The electron affinity is 2.02 eV for selenium, 1.14 eV for rhodium, 1.16 eV for nickel, 0.47 eV for cesium, 0.12 eV for europium and 0.36 eV for lead.